According to DFT (r2SCAN), Au2HgCl3I in P1 has an enthalpy of formation of -0.41 eV per atom.
According to r²SCAN+U, MoMnSr2O6 in #87 has a shear modulus μ of 69.9 GPa, a Young's modulus E of 182 GPa, a Poisson coefficient of 0.30, a density of 5.67 g/cc, a bulk modulus under hydrostatic loading of 155 GPa and an elastic anisotropy (universal index) of 0.30. Experimentally, MoMnSr2O6 ((NH4)3FeF6 type, Fm-3m) has a density of 5.516 g/cm³ (X-ray density).
At the AMSET (on r²SCAN's bands) level, magnesium orthotellurate (Mg3TeO6) in #148 shows an electron drift mobility in the photodiode of 110.9 cm² V⁻¹ s⁻¹ and a photodiode hole mobility μh of 3.8 cm² V⁻¹ s⁻¹.
According to r²SCAN shifted to the HSE06 gap, LaAu5S4 in P-1 has a refractive index at 33° from [001] at a wavelength of 589 nm of 3.27, a refractive index at 589 nm for light polarized at 47° to b of 3.42 and a n(589 nm) at 49° from the a axis of 4.03.
At the PET-OMAD-S (machine-learned potential) level, AlY3O in #221 shows a cell volume per atom of 20.6 Å^3/atom.
At the r²SCAN+rVV10 level, C4H4CuN2O4Re in #14 shows an electron effective mass m* of 2.40 m_0.
According to DFT (r2SCAN), Zr4AlGe7 in I-4m2 (remark: metallic, and in good metals electrons carry most of the heat) has a B/G ratio of 1.41, a vl of 5.77 km s⁻¹, a S-wave velocity VS of 3.48 km s⁻¹, an average sound velocity of 3.85 km s⁻¹, a Debye temperature θD of 436 K and a minimum lattice contribution to the thermal conductivity of 1.0 W m-1 K-1.
At the rMS-RPBEl level, an indium-for-ruthenium substitution in B2 ruthenium monosilicide (1 out of 16) shows a substitutional energy of 5.56 eV.
At the DFT (r2SCAN) level, Ag3Au2Zn3 in Pmmm shows an optical dielectric constant (real part, 633 nm) of -15 and an imaginary part of the dielectric function at 633 nm of 7.9.
At the r²SCAN+rVV10 level, ThCu2Rb2Se4 in #12 shows a Rb 4p electron count per atom (filled states) of 6.0, a VBM-referenced center of mass of the occupied Rb 4p partial DOS of -11.66 eV, a Cu 3d electron count per atom (filled states) of 9.8, a VBM-referenced center of mass of the occupied Cu 3d partial DOS of -1.93 eV, a Th 6d electron count per atom (filled states) of 2.4 and a Th 5f electron count per atom (filled states) of 0.7.
According to DFT (r2SCAN), RbNaMgP2O7 in Cmc21 has an energy separation between the two highest valence bands of 0.00 eV.
According to DFT-PBEsol, an arsenic-for-silicon substitution in AlB2-type yttrium disilicide (doped with 4.17% arsenic) has a N(E) within ~0.4 eV of EF of 0.508 states/eV per atom.
According to DFT (r2SCAN), Hf5Ge3B in #193 has an absorptive part ε2 of the interband dielectric function averaged from 800 to 2500 nm of 25.
According to r²SCAN+rVV10, Tl3Sc2PaS6 in C2/m has a DOS(EF) (with SOC) of 0.64 per eV per atom.
At the r²SCAN+rVV10 level, GeHSe in Immm shows a H–H nearest-neighbor distance of 0.75 Å and a Ge–Se nearest-neighbor distance of 2.47 Å.
At the HISS level, GaZr2O in #8 shows a N(E) within ~0.4 eV of EF of 0.503 states/eV per atom.
At the r²SCAN+rVV10 level, BaSbTe3 in #19 shows a cell volume per atom of 35.5 Å^3/atom. Experiment gives it a volume of 35.51 Å³/atom (diffraction).
At the r²SCAN+U+rVV10 shifted to the HSE06 gap level, NH4Ti(C2O4)2·2H2O in #181 shows an absorption threshold for vertical transitions at α = 1 μm⁻¹ of 2.87 eV, a theoretical excess of the optical onset over the energy gap of 0.04 eV, an absorption threshold for vertical transitions at α = 10 μm⁻¹ of 2.88 eV, a linear absorption coefficient (direct transitions, 589 nm) of 0.00 per μm and an ideal solar cell efficiency η (thickness L = 0.5 μm, direct absorption) of 5.7 %.
At the hybrid DFT (HSE06) level, IrSc2BiO8 in #65 shows a high-frequency dielectric constant of 6.18, an index of refraction of 2.49, a n_max − n_min of 0.645, a sub-bandgap reflectance of 0.182 and an electronic dipole polarizability of 22.2 Å³ per formula unit.
At the DFT (r2SCAN) level, Ru2SeS3 in #4 shows a B/G ratio of 1.42, a vl of 7.07 km s⁻¹, a S-wave velocity VS of 4.27 km s⁻¹, an average sound velocity of 4.72 km s⁻¹, a Debye temperature θD of 562 K and a minimum lattice contribution to the thermal conductivity of 1.4 W m-1 K-1.
At the r²SCAN+rVV10+SOC level, Hg3Cd2MgTe6 in #156 (remark: doubtful: the gap is so narrow that the bands may be crossed or inverted) shows a theoretical band gap Eg of 0.05 eV.
At the HSE06+D3 level, Mo3Mn2O8 in #186 (remark: D3 may have made this false) shows a theoretical band gap Eg of 2.55 eV.
According to DFT (r2SCAN), Ru4Ba7O15Cl2 in #166 has a Drude plasma energy ħΩ_p of 1.19 eV, a root mean square (RMS) electron velocity on the Fermi surface of 3.55 ×10⁵ m/s, a figure of merit ρ0λ of 124 ×10⁻¹⁶ Ω m², a minimum plasma energy ħω_p of 0.00 eV, an ωp,max of 1.46 eV and a ρλ product along the best axis of 82.4 ×10⁻¹⁶ Ω m².
According to hybrid DFT (HSE06), a zirconium-for-hafnium substitution neighboring the hafnium vacancy in ferroelectric orthorhombic hafnium(IV) oxide (remark: the host may rearrange around Zr_Hf–v_Hf(-1); Zr_Hf–v_Hf can rearrange into a lower defect; the host may rearrange around v_Hf(-1); v_Hf can rearrange into a lower defect) has a binding energy of the complex for Zr_Hf (q = 0) + V_Hf (q = -1) → (Zr_Hf-V_Hf) (q = -1) (positive = bound) of 0.04 eV.